Computed values

formula, space group, system, theory, remark, result, experimental value
BiAgLi2F6, R3, -, DFT-r2SCAN, -, EFG tensor eigenvalue Vzz for Ag 3.50 ×10²¹ V/m²; asymmetry parameter of the electric field gradient at Ag 0.00; EFG tensor eigenvalue Vzz for Bi -14.5 ×10²¹ V/m²; asymmetry parameter of the electric field gradient at Bi 0.00; Bi quadrupolar coupling magnitude 148 MHz; highest nuclear quadrupole resonance frequency of bismuth 24.7 MHz, -
Rh5TiZr2, Pbam, -, DFT-r2SCAN, -, imaginary dielectric function ε2 (interband only) at 0.5 eV 53; imaginary dielectric function ε2 (interband only) at 0.75 eV 56; imaginary dielectric function ε2 (interband only) at 1 eV 41; imaginary dielectric function ε2 (interband only) at 1.25 eV 34; imaginary dielectric function ε2 (interband only) at 1.5 eV 28; imaginary dielectric function ε2 (interband only) at 2 eV 24, -
Ga4Pt6Ba, P-6m2, -, DFT-r2SCAN, -, bulk elastic modulus 156 GPa, -
Fr2Ga2Sb2O7, P-3m1, -, DFT-r2SCAN, -, E_above_hull 0.0 meV per atom; ρ 5.64 g/cc; ΔEf with SOC -1.807 eV per atom, -
SrSnO, P21/m, -, DFT-r2SCAN, -, V/N 24.2 Å³ per atom, -
ZrMgY2O6, P21/c, -, DFT-r2SCAN, -, energy spacing of the two uppermost valence bands 0.04 eV, -
HoCsS2, P63/mmc, -, r2SCAN+rVV10, -, DOS effective mass md* of the conduction band 1.1 m0; effective density of states in the conduction band at 300 K 3e+19 per cm³; ΔE to next CB 0.35 eV; hole effective mass 1.2 m0; density of states effective mass of holes 3.6 m0; effective DOS Nv (T = 300 K) 1.7e+20 per cm³, -
BiAu4Pd3, I4/mmm, -, DFT-r2SCAN, -, V/N 17.7 Å³ per atom, -
SnPb7Te8, Fm-3m, -, r2SCAN+rVV10, -, energy spacing of the two uppermost valence bands 0.33 eV, -
ZnTaO3F, P-1, at 300 K, DFT-r2SCAN, -, intragrain lattice thermal conductivity along a for a grain size of 100 nm 2.9 W/mK; grain-interior phonon thermal conductivity parallel to b at 100 nm grain size 1.8 W/mK; c-axis lattice thermal conductivity of a single 100 nm grain 2.6 W/mK, -
rhombohedral YOF, R-3m, electrons, PBEsol on HSE06 bands, "Along at least one direction, the mobility isn't converged; The power factor isn't converged with the carriers' mesh of wavevectors", charge-carrier drift mobility μ at a temperature of 300 K 9.4 cm²/Vs; density-of-states-weighted mobility at 300 K 110 cm²/Vs; D(300 K) 0.24 cm²/s; τm(300 K) 7.1 fs; transport effective mass at 300 K 1.3 m0; total DOS mass md* at T = 300 K 5.2 m0, -
wurtz-stannite Cu2HgSiS4 (010) covered by cubic LuMg (100), -, -, r2SCAN+rVV10, -, closest atomic contact across the interface 2.44 Å; interface dipole Δ -1.40 eV, -
PtB, P63/mmc, -, PBEsol+SOC, -, minimum optical phonon frequency ω_min at the Γ point (imaginary modes negative) 119.4 cm-1, -
WVO4, Pna21, -, DFT-HSE06, -, calculated minimum direct band gap 0.41 eV, -
monoclinic HfSe3 (001) covered by fcc Pt (100), -, -, r2SCAN+rVV10, this method failed a lab check: work of separation, work of separation per unit area 1.65 J/m², -
Ni4CuRh3, P4/mmm, -, MACE-MPA-0 (machine-learned potential), -, minimum optical phonon frequency ω_min at the Γ point (imaginary modes negative) 72.21 cm-1, -
PtIr2, Immm, using the Ir2Ni cell parameters, DFT-r2SCAN, -, density of states N(E) averaged over approximately EF ± 0.2 eV 0.939 states/eV per atom; mean Fermi velocity ⟨vF⟩ 5.710 10⁵ m/s; orientationally averaged unscreened plasma frequency 9.125 eV; directionally averaged resistivity–mean free path product 4.271 10⁻¹⁶ Ω m², -
AuPdGe2, P-3m1, -, DFT-r2SCAN, -, EFG tensor eigenvalue Vzz for Pd -4.57 ×10²¹ V/m²; asymmetry parameter of the electric field gradient at Pd 0.00; Pd quadrupolar coupling magnitude 73.0 MHz; highest nuclear quadrupole resonance frequency of palladium 21.9 MHz; asymmetry parameter of the electric field gradient at Ge 0.00, -
Cs4ZnGa2SnTe8, P2, -, Boltzmann equation in r2SCAN, -, "ratio of coherence conductivity κc to total lattice thermal conductivity κL at 300 K (BTE with the r2SCAN functional) 30.89 %; ratio of κL in the most conductive direction to that in the least conductive at 300 K (Boltzmann transport, r²SCAN) 3.13; smallest principal value of the lattice thermal conductivity tensor at 300 K from the Boltzmann transport equation with r²SCAN 0.20 W/mK; average frequency-normalised phonon linewidth at 300 K (Boltzmann transport, r2SCAN) 6.15 %; r2SCAN direction-averaged lattice thermal conductivity κL at 300 K 0.35 W/mK", -
TiGa4O8, C2/m, "Si_Ga center, 4i position, fractional coordinates 0.46, 0, 0.29", r2SCAN with HSE06 band edges, further charges may be stable, number of unpaired electrons in the +1 charge state 0.00; number of unpaired electrons in the 0 charge state 1, -
scheelite-type VLuO4, -, -, DFT-r2SCAN, -, V/N 11.3 Å³ per atom, "VLuO4 (I41/amd): volume 12.80 Å³/atom (298 K, diffraction)"
AlInCu2Te4, I-4, -, HSE06 with spin–orbit coupling, -, intrinsic σ/τ at 900 K 0.0014 ×10¹⁸ per Ω m s, -
Na2GeBr2Cl2, Cmmm, -, DFT-PBEsol, -, average ε∞ 3.670; n∞ (orientational average) 1.916, -
C6H10N18O2, P-1, -, r2SCAN+rVV10, -, 2p orbital population per C atom (occupied states) 2.0; occupied C 2p band centre relative to the VBM -6.26 eV; 1s orbital population per H atom (occupied states) 0.5; occupied H 1s band centre relative to the VBM -8.04 eV; 2p orbital population per O atom (occupied states) 4.6; occupied O 2p band centre relative to the VBM -2.97 eV, -
BaCuP, P63/mmc, -, PET-OMAD-S (machine-learned potential), -, V/N 22.5 Å³ per atom, -
Ba3Al10TiO20, C2/m, at 600 K, DFT-r2SCAN, -, cubic-to-harmonic force ratio in percent at classical thermal displacements 20; percentage contribution of four-phonon processes to the scattering of heat-carrying phonons 12; coherences' conductivity κC as a percentage of total lattice thermal conductivity 36, -
In2ScBiS6, P21/m, -, r2SCAN+rVV10, -, E_above_hull 76 meV per atom; cohesive energy Ec 4.03 eV per atom; ρ 4.54 g/cc; ΔEf with SOC -0.951 eV per atom, -
Ce2Br5F2, Cmmm, -, r2SCAN+U, -, formation enthalpy -2.57 eV per atom, -
Ir6LaGe4, P-6m2, -, DFT-r2SCAN, "metallic, and in good metals electrons carry most of the heat", Pugh's ratio B/G 2.34; P-wave velocity VP 4.88 km/s; shear-wave speed cs 2.54 km/s; average sound velocity 2.85 km/s; ΘD 336 K; κ_min 0.87 W/mK, -
B2Cl3I3, P-6, at 0.5 GPa, rVV10, -, minimum optical phonon frequency ω_min at the Γ point (imaginary modes negative) 38.10 cm-1, -
BaLaS2, P63/mmc, -, r2SCAN+rVV10, -, V/N 28.3 Å³ per atom, -
cubic CaSe (100)/cubic HfO2 (111) stack, -, -, r2SCAN+rVV10 with HSE06 band edges, -, valence band offset ΔEv (positive if lower in HfO2) 2.34 eV; conduction band offset ΔEc (positive if lower in HfO2) -0.243 eV, -